The first ionization potential of the hafnium (Hf) atom is 659 kJ/mol. Tables give the first ionization potential of radon (Rn) as 1037 kJ/mol. The measured first ionization potential of cesium (Cs) is 376 kJ/mol. In the gas phase, lead (Pb) has a first ionization potential of 716 kJ/mol as a free atom.